r²SCAN+rVV10, quasi-harmonic to first order, at constant pressure, with the electrons' part, if any run on SbSiTe3 in R-3, no. 148 finished: heat capacity at constant pressure at 300 K by r2SCAN = 118.5 J/(mol K)
r2SCAN run on HfTa4B6 in Cmmm, no. 65 finished: energy above hull = 12 meV/atom, cohesive energy = 7.77 eV/atom, states at Fermi level = 0.15 per eV per atom, unenhanced Sommerfeld coefficient = 3.8 mJ/(mol K²), density = 13.46 g/cm³, formation energy with spin-orbit coupling = -0.927 eV/atom
PBEsol+DMFT run on VFeIrNi in Pmmm, no. 47, (001) plane strained biaxially by +1% finished: electronic heat capacity coefficient γ = 17.232 mJ/(mol K²)
r2SCAN run on CaY5 in P4/mmm finished: energy above hull = 58 meV/atom, cohesive energy = 3.72 eV/atom, states at Fermi level = 0.51 per eV per atom, unenhanced Sommerfeld coefficient = 7.14 mJ/(mol K²), density = 3.84 g/cm³
r2SCAN run on Ni6AuZnN2 in Fm-3m, no. 225 finished: energy above hull = 4 meV/atom, cohesive energy = 4.34 eV/atom, states at Fermi level = 0.82 per eV per atom, unenhanced Sommerfeld coefficient = 19.3 mJ/(mol K²), density = 10 g/cm³, formation energy with spin-orbit coupling = -0.108 eV/atom
PBEsol+DMFT run on VRh3 in R-3m finished: electronic heat capacity coefficient γ = 6.436 mJ/(mol K²)
r2SCAN run on MnPd7 in Fm-3m, no. 225 finished: energy above hull = 0.0 meV/atom, cohesive energy = 4.19 eV/atom, states at Fermi level = 1.10 per eV per atom, unenhanced Sommerfeld coefficient = 20.64 mJ/(mol K²), density = 11.13 g/cm³
PBEsol+DMFT run on AuCu2GaS4 in I-42m, no. 121, under biaxial strain of +2% in the (001) plane, other dimensions fixed finished: electronic heat capacity coefficient γ = 16.208 mJ/(mol K²)
r2SCAN run on Sc3Te in Cmcm, no. 63 finished: energy above hull = 20 meV/atom, cohesive energy = 4.27 eV/atom, states at Fermi level = 0.73 per eV per atom, unenhanced Sommerfeld coefficient = 6.88 mJ/(mol K²), density = 4.59 g/cm³, formation energy with spin-orbit coupling = -0.672 eV/atom
r2SCAN run on MnCoPtZn in F-43m, no. 216 finished: energy above hull = 71 meV/atom, cohesive energy = 4.14 eV/atom, states at Fermi level = 0.31 per eV per atom, unenhanced Sommerfeld coefficient = 2.92 mJ/(mol K²), density = 11.47 g/cm³, formation energy with spin-orbit coupling = -0.357 eV/atom
r²SCAN+rVV10 run on β-Cu2HgI4 finished: isochoric heat capacity (50 K) = 102.9 J/(mol K), isochoric heat capacity (100 K) = 148.4 J/(mol K), isochoric heat capacity (200 K) = 167.3 J/(mol K), isochoric heat capacity (298 K) = 171.5 J/(mol K), isochoric heat capacity (600 K) = 173.6 J/(mol K), isochoric heat capacity (1000 K) = 174.3 J/(mol K)
r2SCAN run on Ti2TaGe6 in C222, no. 21 finished: energy above hull = 47 meV/atom, cohesive energy = 4.85 eV/atom, states at Fermi level = 0.31 per eV per atom, unenhanced Sommerfeld coefficient = 6.57 mJ/(mol K²), density = 8.31 g/cm³, formation energy with spin-orbit coupling = -0.336 eV/atom
r2SCAN run on Yb3Ni in Pnma finished: energy above hull = 0.0 meV/atom, cohesive energy = 2.86 eV/atom, states at Fermi level = 0.89 per eV per atom, unenhanced Sommerfeld coefficient = 8.36 mJ/(mol K²), density = 9.21 g/cm³, formation energy with spin-orbit coupling = -0.202 eV/atom
r²SCAN+rVV10 run on AgCu2SbTe4 in I-42m finished: energy above hull = 43 meV/atom, cohesive energy = 3.08 eV/atom, states at Fermi level = 0.12 per eV per atom, unenhanced Sommerfeld coefficient = 2.32 mJ/(mol K²), density = 6.20 g/cm³, formation energy with spin-orbit coupling = -0.046 eV/atom
r2SCAN run on Sc3Ru3Ge2B in P-62m finished: energy above hull = 0.0 meV/atom, cohesive energy = 5.82 eV/atom, states at Fermi level = 0.29 per eV per atom, unenhanced Sommerfeld coefficient = 6.21 mJ/(mol K²), density = 7.38 g/cm³
PBEsol+DMFT run on Zr2TiIr2In3 in Amm2 finished: electronic heat capacity coefficient γ = 6.688 mJ/(mol K²)
r²SCAN+rVV10 run on amorphous 66.7Ta2O5·33.3HfO2 (remark: a learned potential made the glass) finished: vibrational entropy at 300 K = 2.47 k_B per atom, zero-point energy = 71.1 meV/atom
r²SCAN+rVV10 run on La3YAs4 in Cmmm finished: energy above hull = 18 meV/atom, cohesive energy = 5.47 eV/atom, states at Fermi level = 0.04 per eV per atom, unenhanced Sommerfeld coefficient = 0.72 mJ/(mol K²), density = 5.93 g/cm³
r2SCAN run on BaMgSn3 in I-4m2, no. 119 finished: energy above hull = 62 meV/atom, cohesive energy = 3.14 eV/atom, states at Fermi level = 0.25 per eV per atom, unenhanced Sommerfeld coefficient = 3.00 mJ/(mol K²), density = 5.47 g/cm³, formation energy with spin-orbit coupling = -0.437 eV/atom
r2SCAN run on MnAu2 in I4/mmm, no. 139 finished: vibrational entropy (50 K) = 23.1 J/(mol K), vibrational entropy (100 K) = 56.4 J/(mol K), vibrational entropy (200 K) = 101.4 J/(mol K), vibrational entropy (298 K) = 130.2 J/(mol K), vibrational entropy (600 K) = 181.5 J/(mol K), vibrational entropy (1000 K) = 219.6 J/(mol K)
r2SCAN run on Cu3OF5 in P-1, no. 2 finished: energy above hull = 79 meV/atom, cohesive energy = 3.64 eV/atom, states at Fermi level = 0.15 per eV per atom, unenhanced Sommerfeld coefficient = 3.15 mJ/(mol K²), density = 5.08 g/cm³
r2SCAN run on Mg3Rh in Pmmn, no. 59 finished: energy above hull = 36 meV/atom, cohesive energy = 2.95 eV/atom, states at Fermi level = 0.40 per eV per atom, unenhanced Sommerfeld coefficient = 3.76 mJ/(mol K²), density = 4.21 g/cm³
r2SCAN run on HfFe2P2 in P-3m1, no. 164 finished: energy above hull = 58 meV/atom, cohesive energy = 5.22 eV/atom, states at Fermi level = 0.56 per eV per atom, unenhanced Sommerfeld coefficient = 6.65 mJ/(mol K²), density = 8.09 g/cm³, formation energy with spin-orbit coupling = -0.727 eV/atom
r2SCAN run on Y6Sc2Ag in P42/mnm, no. 136 finished: energy above hull = 102 meV/atom, cohesive energy = 3.93 eV/atom, states at Fermi level = 1.12 per eV per atom, unenhanced Sommerfeld coefficient = 23.85 mJ/(mol K²), density = 4.56 g/cm³
r²SCAN+U run on Mg30MnAlO32 in P4/mmm, no. 123 finished: energy above hull = 54 meV/atom, states at Fermi level = 0.02 per eV per atom, unenhanced Sommerfeld coefficient = 3.2 mJ/(mol K²), density = 3.68 g/cm³
r2SCAN run on Ti3ZnAl in Cmcm, no. 63 finished: energy above hull = 23 meV/atom, cohesive energy = 4.11 eV/atom, states at Fermi level = 0.46 per eV per atom, unenhanced Sommerfeld coefficient = 5.45 mJ/(mol K²), density = 4.86 g/cm³
PBEsol+DMFT run on RhRu7 in Fm-3m, no. 225 finished: electronic heat capacity coefficient γ = 23.784 mJ/(mol K²)
r2SCAN run on periclase (MgO) finished: volume at 300 K = 9.44 Å³/atom, density at 300 K = 3.54 g/cm³, static bulk modulus = 167 GPa, bulk modulus at 0 K = 160 GPa, bulk modulus at 300 K = 158 GPa, heat capacity at constant pressure at 300 K = 37.6 J/(mol K) [expt.: volume 9.33 Å³/atom (298 K, diffraction), density 3.56 g/cm³ (periclase, listed as specific gravity), bulk modulus 162.2 GPa (periclase), heat capacity 37 J/(mol K)]
r2SCAN run on Y4RuCu in C2/c finished: energy above hull = 51 meV/atom, cohesive energy = 4.67 eV/atom, states at Fermi level = 0.84 per eV per atom, unenhanced Sommerfeld coefficient = 11.94 mJ/(mol K²), density = 5.66 g/cm³
r2SCAN run on V5S6 in P-31c, no. 163 finished: vibrational entropy (50 K) = 11 J/(mol K), vibrational entropy (100 K) = 58 J/(mol K), vibrational entropy (200 K) = 173 J/(mol K), vibrational entropy (298 K) = 263 J/(mol K), vibrational entropy (600 K) = 442 J/(mol K), vibrational entropy (1000 K) = 580 J/(mol K)
PBEsol+DMFT run on Mn3Pt in P4mm (remark: not the ground state) finished: electronic heat capacity coefficient γ = 69.76 mJ/(mol K²)
r2SCAN run on BaV2As2 in I4/mmm finished: energy above hull = 0.0 meV/atom, cohesive energy = 4.30 eV/atom, states at Fermi level = 0.42 per eV per atom, unenhanced Sommerfeld coefficient = 4.90 mJ/(mol K²), density = 5.81 g/cm³